Simulation summary

| Compound | Space group | Case | Method | Remark | Result | observed |
|---|---|---|---|---|---|---|
| Rb2LiGaF6 | Fm-3m | - | rev-vdW-DF2 | - | calculated smallest direct gap 5.980 eV | - |
| CsSrMn₂Br₈ | P3̄, No. 147 | - | r2SCAN+U+rVV10 | - | density of states at the Fermi energy 0.79 per eV per atom | - |
| C₆H₂Cl₃OTl(001) | C2/c, No. 15 | outermost layer H, subsurface Cl, from the bulk band edges | r2SCAN+rVV10 | - | E_vac − E_CBM 2.4 eV | - |
| SnN₂S₂ | C2/m, No. 12 | p-type transport | HSE06 + spin-orbit coupling | - | largest ratio of power factor to scattering time at 600 K 61 ×10¹⁰ W/(m K² s); largest ratio of power factor to scattering time at 900 K 72 ×10¹⁰ W/(m K² s) | - |
| Sr₂CaRuO₆ | I4/m, No. 87 | - | DFT-r2SCAN | - | logarithmic volume derivative of the magnetic moment 0.19; inverse volume compressibility 124 GPa | - |
| TiNbO4 | I-4m2 | +2.25% shear strain between [100] and [001] | DFT (LDA) | - | N(E) within ~0.2 eV of EF 0.667 states/eV per atom; maximum atom-resolved spin moment 0.000 Bohr magnetons | - |
| magnesium sulfite | R3̄, No. 148 | - | DFT-r2SCAN | - | Pugh's ductility index (B/G) 1.98; vl 6.70 km/s; sound velocity vT (shear mode) 3.68 km/s; Debye sound velocity vD 4.10 km/s; Debye characteristic temperature 537 K; lower limit of lattice thermal conductivity 1.5 W m-1 K-1 | - |
| Sc4GaAl3 | R-3m | - | DFT-r2SCAN | - | modulus of rigidity 43.8 GPa; E 111 GPa; Poisson ratio (ν) 0.27; calculated density 3.61 g/cm³; inverse volume compressibility 81.7 GPa; elastic anisotropy index Aᵁ 6.4 | - |
| MgZnSi₂P₄ | I4̄, No. 82 | - | r2SCANh | - | E_f -0.5 eV atom⁻¹ | - |
| W₂MoNi | Fm3̄m, No. 225 | - | DFT (LDA) | doubtful: it includes the strain energy of another functional's geometry | E_f 0.3 eV atom⁻¹ | - |
| antifluorite potassium hexachloroplatinate(IV) | Fm3̄m, No. 225 | - | r2SCAN+rVV10 | - | V/N 25 Å3/atom | volume 25.08 Å³/atom (22 K, diffraction) |
| KTlPuCl₆ | P3̄1c, No. 163 | - | r2SCAN+rVV10 shifted to the HSE06 gap | - | calculated energy difference ΔE (absorption onset minus band gap) 0.08 eV; direct optical absorption onset E_onset at 10 μm⁻¹ 4.53 eV; direct contribution to the absorption coefficient at 589 nm 0.00 per μm; ideal solar cell efficiency for a 0.5 μm thick absorber with direct absorption only 17.5 % | - |
| CaZrSb₂ | R3̄m, No. 166 | - | r2SCAN+rVV10 | - | DOS at EF with SOC 0.20 per eV per atom | - |
| HfO2 | Pca21 | La on Hf's site next to Ta on Hf's site | DFT-r2SCAN | some electrons of La_Hf–Ta_Hf(-4) may be the host's own; La_Hf–Ta_Hf(-4) may not be converged; some electrons of La_Hf–Ta_Hf(-5) may be the host's own; La_Hf–Ta_Hf(-5) may not be converged | (4−/5−) defect level above the top of the valence band 4.90 eV | - |
| Tl₃LaSm₂Te₆ | C2/m, No. 12 | - | r2SCAN+rVV10 shifted to the HSE06 gap | - | n(0) 2.94; ε∞ 8.67; real part of the complex refractive index at 589 nm 3.40; birefringence in the long-wavelength limit 0.025; optical birefringence at 589 nm 0.016; direct optical absorption onset E_onset at 1 μm⁻¹ 2.35 eV | - |
| 10H-zinc sulphide | - | (0001) in-plane biaxial strain of -2.4% | r2SCAN+D3(BJ)-ATM | - | minimum optical phonon frequency ω_min at the Γ point (imaginary modes negative) 27.14 cm-1; mean clamped-ion dielectric constant 5.455; directionally averaged long-wavelength refractive index 2.336; signed birefringence (nε − nω) 0.048 | unstrained ZnS (cubic, F-43m): refractive index 2.36 (polycrystal, at 600 nm, CVD, hot isostatically pressed, multispectral grade); unstrained ZnS (phase not stated): electronic permittivity 5.13; unstrained ZnS (wurtzite, P63mc): size of the birefringence 0.004 (single crystal, at 1400 nm) |
| BaMn₂P₂ | I4/mmm, No. 139 | - | rVV10 | - | E_f -0.8 eV atom⁻¹ | - |
| LaTiAsO₂ | Cmcm, No. 63 | - | DFT-r2SCAN | - | ⟨q_Bader⟩(La) 2.08 e; ⟨q_Bader⟩(Ti) 1.86 e; ⟨q_Bader⟩(As) -1.33 e; ⟨q_Bader⟩(O) -1.31 e | - |
| Mn2GaCr3O8 | R-3m | - | r2SCAN + spin-orbit coupling | - | spin magnetization 0.08 T | - |
| La₃Pt₄Al₂ | C2/m, No. 12 | - | DFT-r2SCAN | - | unscreened plasma frequency 3.42 eV; root-mean-square Fermi velocity 3.68 ×10⁵ m/s; ρ·λ 17.2 ×10⁻¹⁶ Ω m²; ħω_p,min 2.87 eV; largest principal plasma frequency 3.99 eV; product of bulk resistivity and mean free path (ρ0λ) along the optimal axis 13.4 ×10⁻¹⁶ Ω m² | - |
| CsAlGeO4 | Imm2 | - | DFT-r2SCAN | - | E_f -2.5 eV atom⁻¹ | - |
| ordered Hf₁.₅Ti₀.₅Sb | Immm, No. 71 | 121Sb nuclear gamma resonance (NGR) spectrum | DFT-r2SCAN | - | δ(Sb) relative to InSb 2.72 mm/s; nuclear quadrupole coupling constant of antimony -0.74 mm/s; electric field gradient Vzz at Sb 1.70 ×10²¹ V/m²; asymmetry parameter η of the Sb EFG tensor 0.06 | - |
| Sr₄CaFe₂O₆S₂ | P4̄m2, No. 115 | - | DFT-r2SCAN | - | bandgap pressure coefficient αP -17.1 meV/GPa; calculated derivative of the band gap with respect to ln V 1.46 eV; calculated derivative of the smallest direct gap with respect to ln V 1.27 eV; logarithmic volume derivative of the magnetic moment 0.17; inverse volume compressibility 85.7 GPa | - |
| ordered Hg₀.₅Zn₀.₅S | I4̄2d, No. 122 | - | Stillinger-Weber (force field) | - | modulus of rigidity (Hill average) 23.06 GPa; E_Hill 62.74 GPa; elastic stiffness coefficient c11 101.8 GPa; elastic stiffness coefficient c12 63.18 GPa; elastic stiffness coefficient c13 61.96 GPa; elastic stiffness coefficient c33 95.86 GPa | - |
| BaLa2In2S7 | Pbam | electrons | r2SCAN + spin-orbit coupling | - | largest ratio of power factor to scattering time at 600 K 9.2 ×10¹⁰ W/(m K² s); largest ratio of power factor to scattering time at 900 K 16 ×10¹⁰ W/(m K² s) | - |
| K₄(CO₃)₂·3H₂O | C2/c, No. 15 | - | r2SCAN+rVV10 | - | C a-axis RMS displacement at 298 K 0.112 Å; rms displacement of C along the b axis at 298 K 0.115 Å; 298 K rms displacement ⟨u_c²⟩^(1/2) of carbon atoms 0.112 Å; O a-axis RMS displacement at 298 K 0.171 Å; rms displacement of O along the b axis at 298 K 0.148 Å; 298 K rms displacement ⟨u_c²⟩^(1/2) of oxygen atoms 0.170 Å | - |
| Sn6AsTe3Se2 | C2/m | - | r2SCAN+rVV10 | - | DOS at EF with SOC 0.32 per eV per atom | - |
| SrMn3Al9 | C2/m | - | DFT-r2SCAN | - | elastic modulus c46 -7.7 GPa | - |
| Sr₂Ag₇In | P4̄m2, No. 115 | - | DFT-r2SCAN | - | electric field gradient Vzz at Sr 2.55 ×10²¹ V/m²; asymmetry parameter η of the Sr EFG tensor 0.47; magnitude of CQ(Sr) 18.8 MHz; highest ν_NQR(Sr) 3.07 MHz; electric field gradient Vzz at In -7.95 ×10²¹ V/m²; asymmetry parameter η of the In EFG tensor 0.00 | - |
| HfCo2NiSi5 | P3m1 | neutral N interstitial, 36-atom cell, from the pure elements | PET-MAD-S 1.6 (machine-learned potential) | - | formation energy E_f -1.5 eV | - |
| In₃NpF₇ | Cm, No. 8 | - | r2SCAN shifted to the HSE06 gap | - | n(0) 1.87; ε∞ 3.49; real part of the complex refractive index at 589 nm 1.96; birefringence in the long-wavelength limit 0.140; optical birefringence at 589 nm 0.182; direct optical absorption onset E_onset at 1 μm⁻¹ 2.69 eV | - |
| (H₃O)NO₃·2H₂O | P2₁2₁2₁, No. 19 | - | r2SCAN+rVV10 | - | energy above hull (E_hull) 0.0 meV/atom; cohesive energy 3.62 eV atom⁻¹; calculated density 1.75 g/cm³ | density 1.583 g/cm³ (solid, 194 K) |